## rhombohedral potassium niobate in R3m, ε_[1-100] = +0.75%, uniaxial
r2SCAN results
remark: doubtful: the cells may differ in a second way, such as a distortion that only some of them made, so their differences needn't come from the stated change
V/N: 13 Å³/atom
expt.: unstrained KNbO3 (P4mm): volume = 12.98 Å³/atom (diffraction)

## InZr₄C₂Se in P-6m2
PBEsol results
lowest zone-center optical phonon frequency (negative if imaginary): 73.71 cm⁻¹
phonon-induced electrical resistivity parallel to the basal plane at 300 K: 14.09 micro-ohm cm
e-ph resistivity at 300 K (I ∥ c): 36.54 micro-ohm cm
electron-phonon coupling strength λ: 0.148
mean free path of electrons at 300 K: 16.77 nm

## ScKSe₂ in R3m
LDA results
V/N: 24 Å³/atom

## Sr₃P₂O₈(0001)/CoF₂(101) junction
r2SCAN+rVV10 with HSE06 band edges results
valence band offset of the film with respect to the substrate: 1.72 eV
conduction band offset of the film with respect to the substrate: 4.29 eV

## Hf₈HgZn₂C₆Bi in P2₁/m
r2SCAN results
density: 12.08 g cm⁻³
formation energy ΔEcp relative to the most competing phases: 18 meV atom⁻¹
cohesion energy: 6.50 eV/atom
DOS at the Fermi level: 0.21 per eV per atom

## ZnAlON in Pca21, holes
r2SCAN + spin-orbit coupling results
Seebeck coefficient at 900 K and a carrier concentration of 1e+18 cm⁻³: 772 uV/K
Seebeck coefficient at 900 K and a carrier concentration of 1e+19 cm⁻³: 574 uV/K
Seebeck coefficient at 900 K and a carrier concentration of 1e+20 cm⁻³: 378 uV/K
Seebeck coefficient at 900 K and a carrier concentration of 1e+21 cm⁻³: 194 uV/K

## CaLa2Ni2 in Cmmm, (100) surface, 8.3 Å film
r2SCAN results
average nearest-neighbor distance: 2.649 Å
film thickness t from the outermost nuclear positions: 6.872 Å
shortest interatomic contact: 2.366 Å

## D022 Ga₃Nb
HSE06 + spin-orbit coupling results
intrinsic a-axis thermopower at 300 K: 4 uV/K
intrinsic a-axis thermopower at 600 K: 14 uV/K
intrinsic a-axis thermopower at 900 K: 23 uV/K
Sc (undoped, 300 K): -35 uV/K
Sc (undoped, 600 K): -36 uV/K
Sc (undoped, 900 K): -29 uV/K

## CaSrNCl in P-3m1
SG4 results
remark: without LO-TO splitting
highest optical phonon frequency at Γ: 475 cm⁻¹

## MnCu₂AgSe₄ in Aem2
HSE06 results
maximum atom-resolved spin moment: 4.118 μB

## Rb2K4Au2O in I4/mmm
r2SCAN results
V/N: 36 Å³/atom

## Ga₃RhHf₂ in P6₃/mmc
r2SCAN results
density of states at the Fermi energy including spin-orbit interaction: 0.30 per eV per atom

## AuPt₈B₅ in C2/m
r2SCAN results
D(EF): 0.19 per eV per atom

## AcBi3S6 in P21/m, Sn on Bi's site, site 2e at 0.06 0.25 0.16
HSE06 results
(+1/-1) level relative to the valence band maximum: 1.09 eV
(+1/-1) level's depth below the conduction band minimum: 0.95 eV

## IrV₂C in P6₃/mmc, (0001) facet
r2SCAN results
specific surface energy: 2.7 J m⁻²

## TlK₃Po₂ in Ibam
r2SCAN+rVV10 results
calculated Eg: 1.1 eV

## Rh₃Hf in Pm-3m
revTPSS results
enthalpy of formation: -0.7 eV/atom

## GaPdMg in I4mm
WC results
V/N: 16 Å³/atom

## MoW3Rh8 in Cm
r2SCAN results
near-Fermi-level density of states (DOS, window half-width ≈ 0.4 eV): 0.698 states/eV per atom
energy relative to the composition-weighted average of MoRh₂ and WRh₂ in their Cmcm forms: -0.141 meV atom⁻¹

## CoSnGe in F-43m
r2SCAN results
Co 3d partial density of states at the Fermi level per eV per Co atom: 0.74
Sn 5s partial density of states at the Fermi level per eV per Sn atom: 0.031
Sn 5p partial density of states at the Fermi level per eV per Sn atom: 0.25
Ge 4s partial density of states at the Fermi level per eV per Ge atom: 0.043
Ge 4p partial density of states at the Fermi level per eV per Ge atom: 0.30

## ZrTl₂F₆ in P-3m1
r2SCAN results
V/N: 17 Å³/atom

## RuBaTl₂F₈ in P2/m
r2SCAN results
CBM effective mass: 20.00 m₀

## SeAtCl in P1
r2SCAN+rVV10 results
E_above_hull: 44 meV atom⁻¹
density: 4.67 g cm⁻³
formation energy with SOC: -0.216 eV/atom

## stannite SnHgCu₂Se₄ in I-42m
HSE06 results
calculated Eg: 0.3 eV
expt.: band gap = 0.17 eV (tetragonal)